According to BLYP+U, YSb2O4Cl (P4/mmm, no. 123) has a volume of 17 A^3/atom. At the r²SCAN+rVV10 level, PaLiCsCl6 (P-31c, no. 163) shows a volume of 34 A^3/atom. At the r2SCAN level, Sr2TlAtO6 (R3, no. 146) shows a volume of 16 A^3/atom. When Rh5Sc3B2 (P4/mbm) is measured, the volume is 13.68 Å³/atom (diffraction). According to r2SCAN, Rh5Sc3B2 (P4/mbm, no. 127) has a volume of 14 A^3/atom. At the PBEsol+D3(BJ) level, CaNa2S2 (P-3m1) shows a volume of 21 A^3/atom. According to r2SCAN, Ca4GeSb (P4/mmm, no. 123) has a volume of 32 A^3/atom. At the r2SCAN level, Al2Ca3Si3 (Cmcm, no. 63) shows a volume of 23 A^3/atom. At the GAM level, Al2PtNi (P4/mmm, no. 123) (-0.8% uniaxial strain along [001]) shows a volume of 13 A^3/atom. According to r2SCAN, KC3ON4H (C2/c, no. 15) (no spin) has a volume of 12 A^3/atom. According to r2SCAN, Sr4O3 (R-3m) (at 4 GPa) has a volume of 20 A^3/atom. According to r2SCAN, BaNbSbO6 (Cm) has a volume of 16 A^3/atom. At the rVV10 level, sulfuryl dichloride (Fdd2, no. 43) (at 2 GPa) shows a volume of 19 A^3/atom. At the r²SCAN+rVV10 level, AgLu2LiO4 (P-3m1, no. 164) shows a volume of 13 A^3/atom. At the LDA level, SbInS3 (P2_1/m, no. 11) shows a volume of 23 A^3/atom. According to SevenNet-0 (machine-learned potential), cobalt sesquioxide (Ia-3, no. 206) has a volume of 9 A^3/atom. At the r²SCAN+rVV10 level, CsTlY2Se4 (P-6m2) shows a volume of 30 A^3/atom. According to r2SCAN, TlInGa2N4 (I-42m) has a volume of 14 A^3/atom. Experiment gives CdP4 (P21/c) a volume of 20.67 Å³/atom (diffraction). According to r²SCAN0, cadmium tetraphosphide (P2_1/c, no. 14) has a volume of 20 A^3/atom. At the r²SCAN+SOC level, Zr2N (I4_1/amd, no. 141) (+4.5% biaxial strain in the (001) plane) shows a volume of 17 A^3/atom. At the r2SCAN level, Au7Ag (Fm-3m, no. 225) shows a volume of 17 A^3/atom. According to r2SCAN, Al2Se5 (I4/m, no. 87) (+2% uniaxial strain along [100]) has a volume of 26 A^3/atom. In experiments on MgS (Fm-3m), the volume is 17.61 Å³/atom (diffraction). According to r²SCAN+rVV10, zinc-blende magnesium monosulfide has a volume of 23 A^3/atom. According to r2SCAN, Pt5Sn2 (P4/mmm) has a volume of 18 A^3/atom. At the PET-OMat-S (machine-learned potential) level, Pd6CoIn2 (C2/m) shows a volume of 16 A^3/atom. According to PET-OMat-S (machine-learned potential), Co7W (Fm-3m, no. 225) (+1% biaxial strain in the (001) plane) has a volume of 11 A^3/atom. According to r2SCAN, V6Mg2Cu4O21 (P1, no. 1) has a volume of 13 A^3/atom. According to r2SCAN, AlCuPdRh (F-43m, no. 216) (+3% biaxial strain in the (111) plane) has a volume of 14 A^3/atom. According to r²SCAN+D3(BJ), GaInSSe (R3m, no. 160) has a volume of 25 A^3/atom. According to r²SCAN+D3(BJ), InAlTeSe2 (Cm) has a volume of 28 A^3/atom. According to r2SCAN, NaLi2Np3S6 (C2/m) has a volume of 23 A^3/atom. According to r²SCAN+rVV10, PdY6Sb2 (P-62m, no. 189) has a volume of 27 A^3/atom. At the SevenNet-0 (machine-learned potential) level, Bi3LiO8 (C2/m, no. 12) shows a volume of 15 A^3/atom.